Calculated properties

* CsRbTeSe (P3m1): r2SCAN+rVV10 (remark: without LO-TO splitting) top zone-centre optical mode 214 cm⁻¹
* AgCNS (Pnnm, No. 58), (001) plane strained biaxially by +1.5%, remaining dimensions unchanged: MACE-MPA-0 (machine-learned potential) (remark: without LO-TO splitting) top zone-centre optical mode 2148 cm⁻¹ [measured: unstrained AgCNS (C2/c): highest zone-centre phonon 2150 cm⁻¹ (powder, Raman)]
* LaH2I (P-3m1, No. 164), applied [11-20]–[0001] shear of +1.8%: HSE06+D3 (remark: without LO-TO splitting) top zone-centre optical mode 1060 cm⁻¹
* V2LuK3O8 (P-3m1, No. 164): DFT-PBEsol (remark: without LO-TO splitting) top zone-centre optical mode 954 cm⁻¹
* D022 tantalum trialuminide (I4/mmm, No. 139), (100) plane strained biaxially by -0.5%: PET-OMat-S (machine-learned potential) (remark: without LO-TO splitting) top zone-centre optical mode 350 cm⁻¹
* LuHBr (R-3m): r2SCAN+D3(BJ) (remark: without LO-TO splitting) top zone-centre optical mode 1187 cm⁻¹
* CuMg2GaS4 (I-4): DFT-PBEsol (remark: without LO-TO splitting) top zone-centre optical mode 357 cm⁻¹
* FrCs2I2Br (Cm): PET-MAD-S 1.6 (machine-learned potential) (remark: without LO-TO splitting) top zone-centre optical mode 72 cm⁻¹
* Pd4Mo (R-3m, No. 166), (0001) plane strained biaxially by -0.75%: MEAM (force field) (remark: without LO-TO splitting) top zone-centre optical mode 260 cm⁻¹
* CoSbS (Pbca): DFT-r2SCAN (remark: without LO-TO splitting) top zone-centre optical mode 363 cm⁻¹
* ordered HfPtSe3.5Te0.5 (P3m1, No. 156), pressure: 8 GPa: vdW-DF3-opt1 (remark: without LO-TO splitting) top zone-centre optical mode 244 cm⁻¹
* MnZn4OS4 (Cm, No. 8): DFT-r2SCAN (remark: without LO-TO splitting) top zone-centre optical mode 463 cm⁻¹
* Ga3Rh2Fe (P4/mmm, No. 123): DFT-r2SCAN (remark: without LO-TO splitting) top zone-centre optical mode 273 cm⁻¹
* AsGa2Al2N5 (R3m, No. 160): SevenNet-l3i5 (machine-learned potential) (remark: without LO-TO splitting) top zone-centre optical mode 738 cm⁻¹
* NbCs2F6 (C2/m, No. 12): PBEsol+U (remark: without LO-TO splitting) top zone-centre optical mode 569 cm⁻¹
* Al2Co5Zr (R-3m, No. 166): DFT-PBEsol (remark: doubtful; without LO-TO splitting) top zone-centre optical mode 340 cm⁻¹